First-principles data

compound & space group & system & functional & remark & result & observed \\
\hline
orthorhombic ordered Cs$_{0.75}$Li$_{0.25}$Sn & Cmcm, orthorhombic & - & DFT (r2SCAN) & - & crystallographic density D$_x$ 4.17 g/cm^3; cohesive energy (E$_{coh}$) 2.42 eV per atom & - \\
Sb2SeS2 & P21/m & - & DFT (PBEsol) & - & static k value 76.6 & - \\
tetragonal ordered W$_{0.75}$Mo$_{0.25}$ & P4/mmm, tetragonal & - & DFT (r2SCAN) & doubtful & Fermi-surface average of v$_F$ 6.475 10⁵ m/s & - \\
tetragonal ZrNi$_4$As$_2$ & P4$_2$/mnm, tetragonal & - & DFT (r2SCAN) & the magnetic order is undecided & maximum on-site magnetic moment 0.13 μ_B; magnetization 0.07 T; magnitude of the spin polarisation of the Fermi-level density of states 9 %; energetic preference for ferromagnetism over the lowest-lying alternative ordering 1 meV per magnetic atom & - \\
cubic YAg$_2$Al & Fm$\bar{3}$m, cubic & - & LAK & - & near-Fermi-level density of states (DOS, window half-width ≈ 0.2 eV) 0.331 states/eV per atom; Fermi-surface average of v$_F$ 6.907 10⁵ m/s & - \\
Heusler Fe$_2$TiSi & - & - & Slack's formula on r2SCAN's elastic constants & - & Slack-model lattice thermal conductivity κ$_L$ at 300 K 93.6 W/mK & - \\
CsAgO & Cmcm & - & r2SCAN+rVV10 & - & mean atomic volume 28.9 A^3/atom & CsAgO (I4/m): volume = 27.01 Å³/atom (diffraction) \\
orthorhombic ZnSb & - & - & DFT (r2SCAN) & - & crystallographic density D$_x$ 6.35 g/cm^3; ΔE vs. competing phases 1 meV per atom; cohesive energy (E$_{coh}$) 2.08 eV per atom & density = 6.384 g/cm³ (orthorhombic, specific gravity) \\
KSr2Br5 & I4/mcm & - & DFT (r2SCAN) & - & total magnetic moment per atom 0.00 Bohr magnetons per atom & - \\
CuPt-ordered Ga$_{0.5}$Al$_{0.5}$As & R3m, rhombohedral & at 1.5 GPa & DFT (r2SCAN) & - & volume change -1.923 % & - \\
tetragonal Al$_3$Ag & P4/mmm, tetragonal & - & DFT (PBEsol) & - & elastic constant C$_{33}$ 167.2 GPa; elastic constant C$_{44}$ 40.81 GPa; ν$_{VRH}$ 0.307; longitudinal sound speed in the polycrystalline material 5.537 km s⁻¹; polycrystalline transverse sound velocity 2.922 km s⁻¹; elastic-constant Debye temperature T$_D$ 383.9 K & - \\
perovskite KMgF$_3$ & - & - & DFT (PBEsol) & - & softest optical mode frequency at q = 0 (negative if unstable) 143.2 cm^-1; lattice thermal conductivity (κ$_{xx}$ + κ$_{yy}$ + κ$_{zz}$)/3 at 300 K 6.033 W/mK; average κ$_L$ at 300 K (isotopically pure) 6.082 W/mK & thermal conductivity = 10 W/(m K) (295 K) \\
SnGeS2 & Pmc21 & sheet, 3 layers & rev-vdW-DF2 & - & energy of cleavage 0.59 J m⁻² & - \\
MnFeCoNi & Pmm2 & -0.8% uniaxial strain along [100] & MEAM (force field) & - & mean atomic volume 11.5 A^3/atom & - \\
cubic Ga$_4$N & Pm$\bar{3}$m, cubic & - & DFT (r2SCAN) & - & softest optical mode frequency at q = 0 (negative if unstable) -140.8 cm^-1 & - \\
YTh2 & I4/mmm & - & isotropic Eliashberg theory in PBEsol & - & isotropic Migdal–Eliashberg critical temperature 1.8 K & - \\
rhombohedral CuInS$_2$ & R$\bar{3}$m, rhombohedral & - & DFT (PBEsol) & - & theoretical E$_g$ 0.95 eV & CuInS2 (chalcopyrite, I-42d): band gap = 1.55 eV (direct) \\
monoclinic Hf$_2$WVO$_8$ & C2/m, monoclinic & -3% biaxial strain in the (001) plane & DFT (PBE) & - & maximum first-shell bond length around tungsten 1.997 Å; relative change in the (001) interplanar spacing 3.585 % & - \\
rhombohedral Cu$_4$PtNi$_2$Al & R$\bar{3}$m, rhombohedral & - & DFT (PBEsol) & - & mean atomic volume 11.9 A^3/atom & - \\
rock-salt YBi & - & - & DFT (PBEsol) & - & modulus of rigidity (Hill average) 34.08 GPa; Young's modulus (Voigt–Reuss–Hill average) 85.83 GPa; elastic constant C$_{11}$ 146.4 GPa; elastic constant C$_{12}$ 15.96 GPa; elastic constant C$_{44}$ 21.38 GPa; highest Gamma-point phonon wavenumber of the calculated cell 152.3 cm^-1 & - \\
D0a Cu$_3$Al & - & - & DFT-LDA & - & near-Fermi-level density of states (DOS, window half-width ≈ 0.4 eV) 0.309 states/eV per atom & - \\
rhombohedral LiMgCl$_3$ & R$\bar{3}$, rhombohedral & - & r2SCAN0 & - & total magnetic moment per atom 0.00 Bohr magnetons per atom & - \\
monoclinic Na$_2$PbO$_3$ & C2/c, monoclinic & - & hybrid DFT (HSE06) & - & theoretical minimum direct band gap 2.01 eV & - \\
hexagonal Rh$_6$In$_2$Sn$_3$B$_2$ & P$\bar{6}$2m, hexagonal & - & DFT (r2SCAN) & - & E$_f$ -0.47 eV per atom & - \\
tetragonal Al$_3$AsSb$_2$ & I$\bar{4}$m2, tetragonal & - & PW91 & - & mean atomic volume 28.2 A^3/atom & - \\
trigonal CaAlSiH & P3m1, trigonal & - & hybrid DFT (HSE06) & - & theoretical E$_g$ 0.86 eV & - \\
aurostibite (AuSb$_2$) & - & at 2 GPa & PET-OMAD-S (machine-learned potential) & - & mean atomic volume 24.2 A^3/atom & AuSb2 (Pa-3) at ambient pressure: volume = 24.60 Å³/atom (diffraction) \\
orthorhombic PbBr$_2$ & Cmce, orthorhombic & ultrathin sheet, 4 layers & DFT-LDA & - & energy of cleavage 0.15 J m⁻² & - \\
cubic TmPt$_4$In & F$\bar{4}$3m, cubic & - & DFT (PBE) & - & B$_0$ 166 GPa & - \\
tetragonal SrCuSeF & P4/nmm, tetragonal & - & hybrid DFT (HSE06) & - & theoretical minimum direct band gap 2.49 eV & SrCuSeF (P4/nmm): optical gap = 2.8 eV (at an unstated temperature, by optical transmission, on a film) \\
cubic AuZnAs & F$\bar{4}$3m, cubic & - & DFT (PBEsol) & - & near-Fermi-level density of states (DOS, window half-width ≈ 0.2 eV) 0.259 states/eV per atom; Fermi-surface average of v$_F$ 7.677 10⁵ m/s & - \\
CaZrF6 & P42/mcm & - & PBE0 & - & total magnetic moment per atom 0.00 Bohr magnetons per atom & - \\